Ni1 Si2 Ta2 in No. 12 by DFT (r2SCAN) → bulk modulus 231 GPa
Heusler Ni₂TiGa in No. 225 by optB88-vdW → heat of formation -0.53 eV per atom; vs observed: formation enthalpy = -170 kJ/mol (298 K, direct reaction calorimetry)